At the DFT-PBEsol level, MnP-type IrSi (Pnma) shows a lowest zone-centre optic mode frequency (negative when imaginary) of 87.97 cm⁻¹, a linear CTE α_avg (300 K) of 10.77 ppm/K, a macroscopic Grüneisen parameter at room temperature of 2.749, a Cp at room temperature of 45.54 J/(mol K) and a S at 298.15 K of 56.98 J/(mol K). Experimentally, it has a linear thermal expansion coefficient of 9.69 10⁻⁶/K (powder, 298 to 1373 K, high-temperature X-ray diffraction).
According to DFT-r2SCAN, Sc2C (R-3m) has a lowest zone-centre optic mode frequency (negative when imaginary) of 205.6 cm⁻¹, a linear CTE α_avg (300 K) of 6.689 ppm/K, a macroscopic Grüneisen parameter at room temperature of 0.862, a Cp at room temperature of 63.36 J/(mol K) and a S at 298.15 K of 61.80 J/(mol K).
At the PET-OMAD-S (machine-learned potential) level, cubic Ba₂ScSnO₆ (Fm3̄m, cubic) shows a lowest zone-centre optic mode frequency (negative when imaginary) of 75.58 cm⁻¹, a linear CTE α_avg (300 K) of 11.17 ppm/K, a macroscopic Grüneisen parameter at room temperature of 1.791, a Cp at room temperature of 216.8 J/(mol K) and a S at 298.15 K of 260.1 J/(mol K).
According to PET-OMAD-S (machine-learned potential), monoclinic Ga₂AlSbAs₂ (Cm, monoclinic) has a lowest zone-centre optic mode frequency (negative when imaginary) of 66.29 cm⁻¹, a linear CTE α_avg (300 K) of 5.060 ppm/K, a macroscopic Grüneisen parameter at room temperature of 0.574, a Cp at room temperature of 139.14 J/(mol K) and a S at 298.15 K of 202.20 J/(mol K).
According to DFT-PBEsol, orthorhombic GaAl₅P₃Bi₃ (Pmm2, orthorhombic) has a lowest zone-centre optic mode frequency (negative when imaginary) of 27.43 cm⁻¹, a linear CTE α_avg (300 K) of 2.265 ppm/K, a macroscopic Grüneisen parameter at room temperature of 0.280, a Cp at room temperature of 268.0 J/(mol K) and a S at 298.15 K of 384.7 J/(mol K).
According to DFT-r2SCAN, cubic MgTiIr₂ (Fm3̄m, cubic) has a lowest zone-centre optic mode frequency (negative when imaginary) of 171.1 cm⁻¹, a linear CTE α_avg (300 K) of 7.005 ppm/K, a macroscopic Grüneisen parameter at room temperature of 1.780, a Cp at room temperature of 90.92 J/(mol K) and a S at 298.15 K of 111.40 J/(mol K).
At the PET-OMAD-S (machine-learned potential) level, monoclinic BeCd₂STe₂ (Cm, monoclinic) shows a lowest zone-centre optic mode frequency (negative when imaginary) of 45.39 cm⁻¹, a linear CTE α_avg (300 K) of 7.262 ppm/K, a macroscopic Grüneisen parameter at room temperature of 0.776, a Cp at room temperature of 137.46 J/(mol K) and a S at 298.15 K of 222.54 J/(mol K).
At the DFT-PBEsol level, monoclinic AlNbO₄ shows a lowest zone-centre optic mode frequency (negative when imaginary) of 120.6 cm⁻¹, a linear CTE α_avg (300 K) of 3.174 ppm/K, a macroscopic Grüneisen parameter at room temperature of 0.714, a Cp at room temperature of 105.84 J/(mol K) and a S at 298.15 K of 90.60 J/(mol K). When it is measured, the heat capacity is 98.88 J/(mol K) (polycrystal, 273 K, DSC).
According to PET-OMAD-S (machine-learned potential), TaW2Ru (F-43m) has a lowest zone-centre optic mode frequency (negative when imaginary) of 132.8 cm⁻¹, a linear CTE α_avg (300 K) of 6.257 ppm/K, a macroscopic Grüneisen parameter at room temperature of 2.019, a Cp at room temperature of 96.64 J/(mol K) and a S at 298.15 K of 141.12 J/(mol K).
According to DFT-r2SCAN, GeSiO4 (P2/c) has a lowest zone-centre optic mode frequency (negative when imaginary) of 217.8 cm⁻¹, a linear CTE α_avg (300 K) of 4.258 ppm/K, a macroscopic Grüneisen parameter at room temperature of 1.247, a Cp at room temperature of 91.56 J/(mol K) and a S at 298.15 K of 60.24 J/(mol K).
At the DFT-PBEsol level, tetragonal Ga₂AlBAs₄ (P4̄2m, tetragonal) shows a lowest zone-centre optic mode frequency (negative when imaginary) of 79.02 cm⁻¹, a linear CTE α_avg (300 K) of 5.240 ppm/K, a macroscopic Grüneisen parameter at room temperature of 0.716, a Cp at room temperature of 175.76 J/(mol K) and a S at 298.15 K of 223.52 J/(mol K).
According to DFT-PBEsol, tetragonal CuAu₂In (P4/mmm, tetragonal) has a lowest zone-centre optic mode frequency (negative when imaginary) of 55.62 cm⁻¹, a linear CTE α_avg (300 K) of 21.51 ppm/K, a macroscopic Grüneisen parameter at room temperature of 3.559, a Cp at room temperature of 105.40 J/(mol K) and a S at 298.15 K of 193.96 J/(mol K).
According to PET-OMAD-S (machine-learned potential), monoclinic TiSi₃O₈ (P2/m, monoclinic) has a lowest zone-centre optic mode frequency (negative when imaginary) of 147.1 cm⁻¹, a linear CTE α_avg (300 K) of 5.204 ppm/K, a macroscopic Grüneisen parameter at room temperature of 1.342, a Cp at room temperature of 187.6 J/(mol K) and a S at 298.15 K of 129.2 J/(mol K).
According to DFT-PBEsol, pyrite-type GeO₂ has a lowest zone-centre optic mode frequency (negative when imaginary) of 176.0 cm⁻¹, a linear CTE α_avg (300 K) of 6.470 ppm/K, a macroscopic Grüneisen parameter at room temperature of 1.499, a Cp at room temperature of 52.98 J/(mol K) and a S at 298.15 K of 42.60 J/(mol K). In the lab, GeO2 (amorphous) shows a linear thermal expansion coefficient of 7.5 10⁻⁶/K, a Grüneisen parameter of 0.2 (293 K) and a heat capacity of 52 J/(mol K) (293 K). In the lab, GeO2 (phase not stated) shows a standard entropy of 55.3 J/(mol K) (298 K).
At the DFT-PBEsol level, alpha-NaFeO2-type SrHfN₂ (R3̄m, rhombohedral) shows a lowest zone-centre optic mode frequency (negative when imaginary) of 98.58 cm⁻¹, a linear CTE α_avg (300 K) of 9.229 ppm/K, a basal-plane linear expansion coefficient α⊥ at room temperature of 9.649 ppm/K, a linear thermal expansivity along c at room temperature of 8.388 ppm/K, a macroscopic Grüneisen parameter at room temperature of 1.920 and a Cp at room temperature of 83.60 J/(mol K).